Simulation summary

When a random substitutional alloy of In4.5Ga2.5Te10 [R32, #155] is calculated with hybrid DFT (HSE06), the separation between the VBM and the conduction-band edge close to wave vector (0, 0.6, 0.48) is 1.77 eV and the band gap to the lowest conduction state at the zone centre (Γ) is 1.83 eV. We ran DFT (r2SCAN) on KYW2O8 [C2/c, #15] and found that its formation energy per atom is -2.8 eV atom⁻¹. We ran DFT (r2SCAN) on Cu2Mo3Se4 [P-1, #2] (remark: metallic, and in good metals electrons carry most of the heat) and found that its B/G ratio is 2.06, its longitudinal wave velocity is 3.55 km s⁻¹, its vt is 1.92 km s⁻¹, its mean acoustic wave velocity is 2.15 km s⁻¹, its ΘD is 237 K and its minimum lattice thermal conductivity κ_min is 0.57 W m⁻¹ K⁻¹. We ran r2SCAN+U on Sr2InNpO6 [P21/c] and found that its formation energy per atom is -3.0 eV atom⁻¹. When NbMo2Pt2Ga6 [Cm] is calculated with PET-OMat-S (machine-learned potential), the atomic volume is 16 A^3/atom. We ran DFT (r2SCAN) on the (010) surface of FeCo6Al5 [Cmmm] and found that its electron work function is 4.8 eV. We ran DFT (r2SCAN) on the (001) surface of Ni5Ge [C2/m] (ending in Ni over Ni, Ni, Ni and Ni) and found that its electron work function is 4.3 eV. When AgCdMnCl6 [P-31c, #163] is calculated with r2SCAN+U, the magnetization is 0.22 T and the spin polarization at EF is 100 %. We ran DFT (r2SCAN) on VNi6Zn [P4/mmm, #123] and found that its relative change in magnetic moment per unit volumetric strain, (dM/M)/(dV/V) is 2.93 and its incompressibility K is 217 GPa. We ran DFT (r2SCAN) on RuSn2 [I4/mcm, #140] and found that its vibrational free energy at 50 K is 23 meV per atom, its vibrational free energy at 100 K is 17 meV per atom, its vibrational free energy at 200 K is -7 meV per atom, its vibrational free energy at 298 K is -42 meV per atom, its vibrational free energy at 600 K is -195 meV per atom and its vibrational free energy at 1000 K is -458 meV per atom. When a self-trapped hole (STH) in BaAl2(P2O7)2 [P-1, #2] is calculated with DFT (r2SCAN), the stabilisation energy of the self-trapped state is 0.91 eV, the trap level above the valence band edge is 2.40 eV and the lattice deformation energy is 1.49 eV. When Cu3IrCd8 [Pm-3m] is calculated with PET-OMat-S (machine-learned potential), the B0 is 65 GPa. Experimentally, TeO2 (tetragonal) has a Debye temperature of 232 K (single crystal, calorimetric, low-temperature limit, from 0.06-0.28 K heat capacity, relaxation calorimetry). When γ-TeO2 is calculated with DFT (r2SCAN), the frequency of the highest phonon mode is 818 1/cm, the highest zone-center longitudinal optical phonon frequency is 818 1/cm, the average phonon wavenumber is 332 1/cm, the Debye temperature from the first moment of the phonon density of states is 637 K, the maximum phonon gap is 68 1/cm and the zero-point vibrational energy is 61.8 meV per atom. We ran DFT (r2SCAN) on the Al_{Si}–Si_{N} center in beta-Si3N4 [P6_3/m, #176] and found that its metastable triple donor level (2+/3+) above Ev is -0.29 eV, its metastable double donor level (+/2+) above Ev is 1.19 eV, its metastable donor level (0/+) above Ev is 1.22 eV, its metastable acceptor level (-/0) above Ev is 3.20 eV and its metastable double acceptor level (2-/-) above Ev is 2.88 eV. We ran DFT (r2SCAN) on SrZnC [C2/m, #12] and found that its worst-axis ρ0λ is 181 ×10⁻¹⁶ Ω m². When the Si_{C}–C_{i} center in 4H-SiC [P6_3mc, #186] is calculated with DFT (r2SCAN), the metastable donor level (0/+) above Ev is 1.50 eV. When P6_3/mmc AgCoO2(10-12) contacted by Pm-3m ScPt(110) is calculated with r2SCAN+rVV10 with HSE06 band edges (remark: this method failed a lab check: a barrier's change between two metals on one substrate), the n-type barrier height is 0.987 eV and the p-type barrier height is 1.81 eV. When BaAc9ON8H [P4/m, #83] is calculated with DFT (r2SCAN), the crystal density is 9.12 g/cm^3, the energy relative to competing phases is 34 meV per atom, the atomization energy per atom is 5.22 eV atom⁻¹ and the D(EF) is 0.22 per eV per atom. We ran r2SCAN with HSE06 band edges on Nd on Na's site in NaNdTiO4 [P4/nmm] (in the growth that favours it most) (remark: further charges may be stable; The perfect crystal gains by a distortion that a defect or a carrier set off in another calculation, so it is probably unstable at 0 K, and these numbers are for the undistorted form) and found that its defect formation energy of the +2 charge state for EF at the valence band edge is -7.35 eV. When Tl2ZrBr6 [R-3, #148] is calculated with r2SCAN+rVV10, the formation energy per atom is -1.6 eV atom⁻¹. We ran DFT (r2SCAN) on Cu2MnSbS4 [I-42m] and found that its magnitude of the Mn spin magnetic moment with spin-orbit coupling is 4.00 μB and its net spin magnetic moment including spin–orbit interaction is 4.03 μB per formula unit. We ran DFT (r2SCAN) on ZrPd6Pt2 [C2/m] and found that its worst-axis ρ0λ is 15.0 ×10⁻¹⁶ Ω m². When BiIn3S6 [P2_1/m, #11] is calculated with r2SCAN+rVV10, the formation energy per atom is -0.7 eV atom⁻¹. We ran DFT (r2SCAN) on Hf3Ta3FeGa2 [P-62m, #189] and found that its magnetic moment per atom is 0.0 μB per atom. We ran DFT (r2SCAN) on CePS [Pnma, #62] and found that its average Bader volume of Ce is 19.4 Å^3, its average Bader volume of P is 22.1 Å^3 and its average Bader volume of S is 25.5 Å^3. When RbTlMgI4 [P2_1/m, #11] is calculated with r2SCAN+rVV10, the theoretical direct gap Eg,dir with spin-orbit coupling included is 3.53 eV. We ran HSE06+BSE on Cs2NaCoC6N6 [Fm-3m, #225] (ε_biax = +2.4% in the (001) plane) and found that its energy of the lowest optically active exciton is 5.588 eV and its refractive index at λ = 589 nm from the Bethe–Salpeter equation is 1.617. We ran DFT (r2SCAN) on ErS2 [P21/c] (at 600 K) and found that its κph ∥ a is 1.3 W m⁻¹ K⁻¹, its κ_lat (b axis) is 1.4 W m⁻¹ K⁻¹ and its lattice thermal conductivity along [001] is 1.4 W m⁻¹ K⁻¹. When EuGa2Al2 [I4/mmm, #139] is calculated with DFT (r2SCAN), the worst-axis ρ0λ is 28.9 ×10⁻¹⁶ Ω m² and the spin polarization of the current is -13 %. When the ErMgPd (11-20) surface [P-62m, #189] (terminated by a half layer of Mg over 2 Mg) is calculated with DFT (r2SCAN), the electron work function is 3.3 eV. When BaMgZn2Al2 [P-3m1] is calculated with PBEsol+D3(BJ), the atomic volume is 21 A^3/atom. In experiments on NbFeSb (F-43m), the band gap is 0.51 eV (at an unstated temperature, from high-temperature transport measurements). When half-Heusler NbFeSb is calculated with DFT (r2SCAN), the theoretical energy gap is 0.7 eV.